Computed values

In the lab, MgS (Fm-3m) shows a bulk modulus of 78.9 GPa (powder, high-pressure equation of state). Calculations on niningerite (MgS) with r²SCAN yield a bulk elastic modulus of 82 GPa.

Calculations on Ni3BiSbSe2 (R-3m) with r²SCAN yield a volume per atom of 18.7 Å^3/atom.